Crystal & Symmetry & System & Theory & Remark & Result & measured \\
\hline
CaB4O7 & Pmn21 & B vacancy, site 4b at 0.25 0.82 0.02 & r²SCAN with HSE06 band edges & further charges may be stable & ZPL (e⁻ capture at q = -2) 4.84 eV; reorganisation energy λ for electron capture by a centre of charge -2 1.45 eV; mean energy of the phonons coupled to electron capture by a center of charge -2 98 meV; HR factor S, lower limit (e⁻ capture, charge state -2) 14.8; classical CC-diagram barrier to nonradiative electron trapping by a defect of charge -2 1.97 eV; emission peak energy for radiative electron capture in charge state -2 3.39 eV & - \\
Th2PON & P3m1 & - & r²SCAN & - & splitting of the top two valence bands 0.00 eV & - \\
PtHBr & Ama2 & - & r²SCAN+rVV10 & - & unsigned quadrupole coupling constant (QCC) of Br 278 MHz; position of the highest-frequency peak in the bromine NQR spectrum 142 MHz & - \\
V2SrO4 & Pmmn & - & r²SCAN+U & - & B_0 126 GPa & - \\
IrRuZrSc & F-43m & - & PBEsol & without LO-TO splitting & ω_max(Γ) 263 cm⁻¹ & - \\
löllingite (FeAs2) & - & tellurium on the arsenic site, at the allowed chemical potentials that minimize its formation energy & r²SCAN with HSE06 band edges & - & defect formation energy of the +1 charge state for E_F at the valence band edge -0.13 eV & - \\
AgNi9Fe2 & P4/mmm & - & r²SCAN & - & minimum Fe–Ni interatomic distance 2.44 Å; smallest nickel–nickel separation d_min 2.47 Å; minimum Ni–Ag interatomic distance 2.52 Å & - \\
KI & Pm-3m & - & r²SCAN+rVV10 shifted to the HSE06 gap & - & n(0) 1.82; high-frequency dielectric constant ε_∞ 3.32; refractive index at a wavelength of 589 nm 1.87; Abbe number 27; threshold energy for direct absorption of 1 per micrometer 4.97 eV; theoretical optical absorption onset relative to E_g 0.55 eV & KI (B1, Fm-3m): refractive index 1.6666 (at 589 nm); KI (Fm-3m): electronic permittivity 2.7 \\
AlCdAg2Te4 & C2 & - & MACE-MPA-0 (machine-learned potential) & - & average volume per atom 33.5 Å^3/atom & - \\
Zn3AgHf8 & P4/mmm & - & r²SCAN & - & unscreened plasma energy of the conduction electrons 3.43 eV; minimum principal-axis bare plasma energy ħω_p,min 1.95 eV; lowest plasmon energy 15.73 eV; total solar absorptance of an opaque surface 46 %; luminous transmittance of a 10 nm thick film 21 %; hyperbolic bandwidth 0.00 eV & - \\
Cs2S & Pnma & 300 K & r²SCAN+rVV10 & - & κ_L along a in a single 100 nm grain 0.40 W/(m K); intragrain lattice thermal conductivity along b for a grain size of 100 nm 0.49 W/(m K); single-grain lattice thermal conductivity κ_l (c axis, 100 nm grain) 0.49 W/(m K) & - \\
InMg2AgS4 & Cm & - & r²SCAN & - & average volume per atom 23.6 Å^3/atom & - \\
SnSb2I2 & P-3m1 & hydrogen interstitial & a hydrogen-like model (on r²SCAN+rVV10's band mass) & a hydrogen-like estimate & energy of the defect's acceptor level (E_VBM = 0) 0.02 eV; ionisation energy of the defect's deepest level with respect to the closer band edge 0.02 eV & - \\
CuNi3Ti4 & P2 & - & r²SCAN & - & mean atoms-in-molecules (AIM) charge on Ti 1.28 e; mean atoms-in-molecules (AIM) charge on Ni -1.33 e; mean atoms-in-molecules (AIM) charge on Cu -1.12 e & - \\
MgY3O & Pm-3m & - & isotropic Eliashberg theory in r²SCAN & - & isotropic Eliashberg T_c (r2SCAN, SOC-corrected where applicable) 0.0 K & - \\
Mn2CoSr3O9 & C2/m & - & r²SCAN+U & - & 450 nm reflectance 28 %; 550 nm reflectance 37 %; 633 nm reflectance 35 %; 650 nm reflectance 33 % & - \\